Task: estimate the r2SCAN meta-GGA result for RaFe2S3 (radium iron sulfide) (Amm2, No. 38).
Answer: sizes of spin moments (with spin-orbit coupling, Fe) 3.11 μB

Q: What does r2SCAN+rVV10 give for RbRuCl6 (rubidium ruthenium chloride) (R-3m, No. 166)?
A: The largest spin moment within a sphere is 1.75 μB.

Q: What does B3LYP give for AgBiP2S6 (P-1) (remark: it relaxed far from the starting structure)?
A: The volume is 40.2 Å³/atom.
As measured, it has a volume of 21.67 Å³/atom (293 K, diffraction).

Q: What does r2SCAN+rVV10 give for PSe (P2_1/c, No. 14) (absolute temperature 300 K)?
A: The median speed (heat carriers along the best direction) is 1.2 km/s and the median lifetime (heat carriers along the best direction) is 7.1 ps.

Q: What does r2SCAN+U+rVV10 give for C10H18MnN4O10 (C2/m, No. 12) (remark: elastically unstable)?
A: The elastic constant (C46) is -0.5 GPa.

Task: estimate the r2SCAN meta-GGA result for Sr6ZnIr2O12 (C2/m).
Answer: gap slope with pressure 4.6 meV/GPa, calculated gap slope with log volume -0.58 eV, log moment slope with log volume 0.33 and hydrostatic bulk modulus 126 GPa

Q: What does r2SCAN meta-GGA give for Ca2Mg3Cu2 intermetallic (Cmmm, No. 65)?
A: The elastic constant (C11) is 53.8 GPa, the elastic constant (C12) is 32.9 GPa, the elastic constant (C13) is 34.8 GPa, the elastic constant (C22) is 64.5 GPa, the elastic constant (C23) is 24.2 GPa and the elastic constant (C33) is 45.3 GPa.

Task: estimate the r2SCAN meta-GGA result for TaMoB4 (tantalum molybdenum boride) (Immm, No. 71).
Answer: elastic constant (C44) 199 GPa, elastic constant (C55) 190 GPa and elastic constant (C66) 238 GPa

Task: estimate the r2SCAN with spin–orbit coupling result for Cs2CdVBr6 (cesium cadmium vanadium bromide) (Fm-3m, No. 225).
Answer: orbital moments (spins along c, V) -0.017 μB and orbital moments (spins along a, V) -0.016 μB

Q: What does r2SCAN+rVV10 with HSE06 band edges give for cubic Tl2PtCl6(111) on SiO2(001) [P4_12_12], coincidence cell 3?
A: The valence offset (film less substrate) is 1.25 eV and the conduction offset (film less substrate) is -3.74 eV.

Q: What does HSE06+BSE give for insoluble anhydrite (calcium sulfate)?
A: The binding energy of the lowest direct exciton is 1.655 eV, the energy of the lowest bright exciton is 7.186 eV and the refractive index at 589 nm with excitons is 1.715.
In experiments on it, the refractive index is 1.575 (anhydrite, at 589 nm, single listed index).

Task: estimate the r2SCAN+U result for LaNiO3 (R-3c).
Answer: wavelength (dip in reflectance) 490 nm and reflectance (dip in reflectance) 12 %

Q: What does HSE06 hybrid DFT give for YNiSb (yttrium nickel antimonide) (F-43m, No. 216)?
A: The calculated least direct gap is 1.50 eV.

Q: What does r2SCAN+rVV10 give for C5H6AgClN4O6 (P-1)?
A: The formation energy is -0.26 eV/atom.

Task: estimate the HSE06 hybrid DFT result for Zn2SnSiN4 (Pmn2_1, No. 31).
Answer: net magnetic moment 0.00 μB/atom

Q: What does r2SCAN meta-GGA give for Ca2Pd3Cu intermetallic (R-3m, No. 166)?
A: The colour CIELAB (L*) is 80, the colour CIELAB (a*) is -2, the colour CIELAB (b*) is 6 and the colour CIELAB (C*) is 6.

Task: estimate the r2SCAN meta-GGA result for KCdSbCl6 (P312, No. 149) ((0001) plane strained biaxially by -1%).
Answer: lowest optical phonon at the zone centre (negative if imaginary) 29.66 cm⁻¹, mean electronic relative permittivity 3.084, long-wavelength refractive index (mean over directions) 1.756 and birefringence (extraordinary less ordinary index) -0.162

Q: What does PET-MAD-S 1.6+D3(BJ) (machine-learned potential) give for PoTe3Se8 (C2)?
A: The shear modulus (Hill average) is 8.73 GPa, the Young's modulus (Hill average) is 22.58 GPa, the highest zone-centre vibration of the computed cell is 210.7 cm⁻¹, the energy of mixing from TeSe2 and PoSe2 in the C2 structure is 3.223 meV/atom and the Poisson's ratio (Hill average) is 0.293.

Task: estimate the r2SCAN meta-GGA result for Ti2RuPt5 intermetallic (Pbam, No. 55).
Answer: field gradient Vzz (Ti) -0.35 ×10²¹ V/m², field gradient's asymmetry (Ti) 0.23, quadrupole coupling size (Ti) 2.08 MHz, highest NQR line (Ti) 0.442 MHz and field gradient Vzz (Ru) -3.89 ×10²¹ V/m²

Q: What does r2SCAN meta-GGA give for Y2Cu2O5 (yttrium copper oxide) (Pnma, No. 62)?
A: The volume is 13.7 Å³/atom.
Experimentally, it has a volume of 13.77 Å³/atom (diffraction).

Task: estimate the r2SCAN meta-GGA result for MnCu2Au6 intermetallic (C2/m, No. 12).
Answer: electrons per atom (filled shells, Mn 3d) 5.5, band centre from the Fermi level (filled shells, Mn 3d) -3.51 eV, electrons per atom (filled shells, Cu 3d) 9.8, band centre from the Fermi level (filled shells, Cu 3d) -2.46 eV, electrons per atom (filled shells, Au 5d) 9.7 and band centre from the Fermi level (filled shells, Au 5d) -4.69 eV

Q: What does r2SCAN+rVV10 give for Tl2CeSe3 (thallium cerium selenide) (C2/m, No. 12)?
A: The energy above hull is 13 meV/atom, the cohesive energy is 4.04 eV/atom, the density is 7.18 g/cm³ and the formation energy with spin-orbit coupling is -1.134 eV/atom.

Q: What does HSE06 with spin–orbit coupling give for electrons in La4N2Se2S (C2/m)?
A: The Seebeck coefficient at 300 K (doping 1e+18 per cm³) is -563 μV/K, the Seebeck coefficient at 300 K (doping 1e+19 per cm³) is -365 μV/K, the Seebeck coefficient at 300 K (doping 1e+20 per cm³) is -170 μV/K and the Seebeck coefficient at 300 K (doping 1e+21 per cm³) is -35 μV/K.

Task: estimate the r2SCAN+rVV10 result for a film of rhombohedral Sb2Te3(0001) on hexagonal SrIn2P2(0001).
Answer: shortest distance across 3.24 Å and interface dipole 0.01 eV